antiperovskite Y$_3$AlC; r2SCAN; quasi-static Q$_{LSPR}$ (−ε$_1$/ε$_2$) at 633 nm: 0.00; reflectance R at λ = 633 nm: 43 %; visible light transmission (VLT) at 10 nm film thickness: 24 %; polarization contrast in reflectance at 633 nm: 0 points
BaHg(SCN)$_4$ (I-4, tetragonal); HSE06; calculated E$_{gap}$: 3.33 eV
BN (F-43m, cubic), under biaxial strain of -1.5% in the (001) plane; PBEsol; lowest Γ-point phonon frequency excluding acoustic modes (imaginary reported as negative): 1070 cm⁻¹
KAuMnS2 (I-4m2); PBEsol (remark: not the ground state); lowest Γ-point phonon frequency excluding acoustic modes (imaginary reported as negative): 19.52 cm⁻¹
SiO$_2$ (Cc, monoclinic); PBEsol (remark: without LO-TO splitting); ω$_{max}$(Γ): 1231 cm⁻¹ [lab value: SiO2 (rutile (stishovite), P42/mnm): highest zone-centre phonon 967 cm⁻¹ (Raman scattering)]
NiAs-type SnCu (P6$_3$/mmc, hexagonal), under biaxial strain of +1.2% in the (0001) plane; PBEsol; strain perpendicular to the (0001) plane: -0.629 %
La$_4$Pt$_3$ (I-43d, cubic); a learned potential, quasi-harmonic to first order, on a structure that the potential relaxed and DFT didn't; thermal expansion coefficient along the c axis at 300 K from a machine-learned potential: 11.1 ppm/°C
AuTlSb (Pnma, orthorhombic); r2SCAN; density ρ: 10.84 g/cc; E$_{compound}$ − E$_{competing}$ phases: 84 meV/atom; cohesive energy per atom: 2.72 eV/atom; N(E$_F$): 0.41 per eV per atom
PbHfF$_7$ (P1, triclinic); r2SCAN; calculated minimum vertical gap between the valence and conduction bands: 3.04 eV
La$_2$ThBe$_3$Si$_3$ (I4$_1$md, tetragonal); r²SCAN+rVV10; V/N: 19.9 A^3/atom
HfO2: polar orthorhombic HfO2 with 4 C and 1 N added, and 3 O removed, in charge state +1, structure 6b64e2; r2SCAN; relative energy (starting structure = 0): -7.40 eV
corundum-type In$_2$O$_3$ (R-3c, rhombohedral), under biaxial strain of +1% in the (0001) plane; PBE (remark: doubtful); ε(0): 14.3